DFT results

| Crystal | Symmetry | Case | measured | Theory | Remark | Result |
|---|---|---|---|---|---|---|
| SmPt3B | P4mm, tetragonal | - | - | r2SCAN | - | absorption of a small sphere in water (400 to 700 nm) 12 μm²/μm³; absorption of a small sphere in water (700 to 1350 nm) 2.9 μm²/μm³ |
| Ti5GaSi2 | I4/mcm | - | - | r2SCAN | - | volume 15.8 Å³/atom |
| LaPu$_2$H$_8$ | Immm, no. 71 | - | - | r2SCAN | - | sizes of spin moments (with spin-orbit coupling, Pu) 4.28 μB |
| GaN channel with an a-P$_{0.8}$Nb$_{0.2}$O$_{2.5}$ dielectric | - | - | - | r2SCAN with hybrid band edges | a learned potential made the glass | hole barrier 0.62 eV |
| Ca4MgAg5 | P4/mmm | In substituting for Mg, 1 in 4 | - | BEEF-vdW | - | density of states within about 0.4 eV of the Fermi level 0.559 states/eV per atom |
| Zn$_7$Ga$_{24}$O$_4$N$_{26}$ | Imm2, no. 44 | - | - | r2SCAN | - | net magnetic moment 0.00 μB/atom |
| LaOsSi3 | I4mm | -3% biaxial strain in the (001) plane | - | HSE06 | without LO-TO splitting | highest zone-center phonon frequency 430 cm-1 |
| Cs2NaCoCl6 | Immm | - | - | r2SCAN+U+rVV10 | - | energy above hull 31 meV/atom; density 3.48 g/cm³ |
| Ca$_3$ZnO$_4$ | Pmn2$_1$, no. 31 | - | - | r2SCAN | - | largest Pockels coefficient 3.26 pm/V; largest n3r 20.5 pm/V; largest n3r over the permittivity along the field 1.42 pm/V |
| PdCuSn | P4/nmm, no. 129 | - | - | r2SCAN | - | formation energy -0.22 eV/atom |
| Gd$_2$Pd$_2$In | P4/mbm, no. 127 | - | - | r2SCAN | - | quadrupole coupling size (Pd) 191 MHz; highest NQR line (Pd) 55.5 MHz; field gradient Vzz (In) 7.95 ×10²¹ V/m²; field gradient's asymmetry (In) 0.00; quadrupole coupling size (In) 148 MHz; highest NQR line (In) 24.7 MHz |
| CaPd(CO3)2 | R-3 | - | - | r2SCAN | - | mean Bader basin volume (Ca) 11.9 Å³; mean Bader basin volume (Pd) 14.7 Å³; mean Bader basin volume (C) 3.1 Å³; mean Bader basin volume (O) 13.6 Å³ |
| Ag$_2$GeTe$_3$(11-1) surface | Cc, no. 9 | - | - | r2SCAN+rVV10 | - | surface energy 0.41 J/m2 |
| Zn$_2$GeO$_4$ | Imma, no. 74 | - | Zn2GeO4 (R-3): band gap 4.4 eV (powder, diffuse reflectance) | r2SCAN+U | - | calculated band gap 1.89 eV |
| V$_2$MoAu | P4/mmm, no. 123 | - | - | r2SCAN | - | nearest neighbours (V–Mo) 2.62 Å; nearest neighbours (V–Au) 2.77 Å |
| K$_2$InTiCl$_6$ | P-1, no. 2 | - | - | r2SCAN+U+rVV10 shifted to the HSE06 gap | - | refractive index at long wavelengths 1.85; electronic permittivity 3.44; refractive index at 589 nm 1.94; birefringence at long wavelengths 0.042; birefringence at 589 nm 0.056; onset of direct absorption at 1 per μm 2.72 eV |
| BaSnTeO$_6$ | P-31c, no. 163 | - | - | r2SCAN | - | mean Bader basin volume (Ba) 26.2 Å³; mean Bader basin volume (Sn) 10.2 Å³; mean Bader basin volume (Te) 8.7 Å³; mean Bader basin volume (O) 16.3 Å³ |
| C$_{20}$H$_8$NiS$_{12}$ | P-1, no. 2 | - | - | r2SCAN+rVV10 | - | interband ε2 (0.5 eV) 6.7; interband ε2 (0.75 eV) 1.1; interband ε2 (1 eV) 0.82; interband ε2 (1.25 eV) 0.16; interband ε2 (1.5 eV) 0.37; interband ε2 (2 eV) 0.34 |
| In2Ga3P5 | Cm | - | Ga0.6In0.4P (alloy, F-43m): optical gap 1.85 eV (approximate, 3.5-4 nm film made by ion implantation on GaP(111), optical absorption) | vdW-DF-cx | - | calculated band gap 1.19 eV |
| V$_6$ZnGa | Amm2, no. 38 | - | - | r2SCAN | metallic, and in good metals electrons carry most of the heat | bulk over shear modulus 2.40; longitudinal sound speed 5.90 km/s; transverse sound speed 3.05 km/s; mean sound speed 3.42 km/s; Debye temperature 427 K; minimum lattice thermal conductivity 1.2 W/(m K) |
| matteuccite (NaHSO$_4$·H$_2$O) | - | - | - | r2SCAN | signs depend on the cell's orientation | piezoelectric strain coefficient (d11) -1.7 pC/N; piezoelectric strain coefficient (d12) 0.5 pC/N; piezoelectric strain coefficient (d13) -2.6 pC/N; piezoelectric strain coefficient (d15) 2.9 pC/N; piezoelectric strain coefficient (d24) 3.0 pC/N; piezoelectric strain coefficient (d26) 2.8 pC/N |
| Cs$_2$SiF$_6$ | Fm-3m, no. 225 | conduction electrons | - | r2SCAN + SOC | - | Seebeck coefficient at 300 K (doping 1e+18 per cm³) -410 μV/K; Seebeck coefficient at 300 K (doping 1e+19 per cm³) -219 μV/K; Seebeck coefficient at 300 K (doping 1e+20 per cm³) -72 μV/K |
| LaScZn | P4/nmm | - | - | r2SCAN | - | formation energy -0.24 eV/atom |
| ZrTaFe$_2$ | P4/mmm, no. 123 | - | - | rSCAN | - | net magnetic moment 0.32 μB/atom |
| Ir$_2$Al$_8$Si | C2/m, no. 12 | - | - | r2SCAN | - | interband ε2 (3 eV) 29; interband ε2 (5 eV) 10 |
| I4/mmm Ba2ZrS4(001) on R-3 MgTiO3(10-14) | - | - | - | r2SCAN+rVV10 | - | work of separation 0.76 J/m²; shortest distance across 2.48 Å; interface dipole -0.86 eV |
| AgCdBeAlS$_4$(101) surface | I-4, no. 82 | - | - | r2SCAN+rVV10 | - | surface energy 0.70 J/m2 |
| Tl$_2$Cu$_2$NpS$_4$ | C2/m, no. 12 | - | - | r2SCAN | - | mean electron effective mass 3.50 m_e |
| IrSbSe$_4$ | C2/m, no. 12 | - | - | HSE06 + SOC | - | undoped conductivity over relaxation time (600 K) 0.00098 ×10¹⁸ per Ω m s; undoped conductivity over relaxation time (900 K) 0.040 ×10¹⁸ per Ω m s |
| Y3Pd6Zn2 | Im-3m | - | - | r2SCAN, for the best-conducting or the mean polarisation | above a zero of ε1 at 0.54 eV that is too damped to count | energy of the lowest plasmon for the best-conducting or the mean polarisation 11.09 eV |
| Na3RuH7 | P42/mnm | - | - | r2SCAN | - | percent change of axes for 1 percent of volume (a) 0.34; percent change of axes for 1 percent of volume (c) 0.33 |
| CuTiNS | R-3m, no. 166 | at 16 GPa | - | PBEsol | - | volume 11.4 Å³/atom |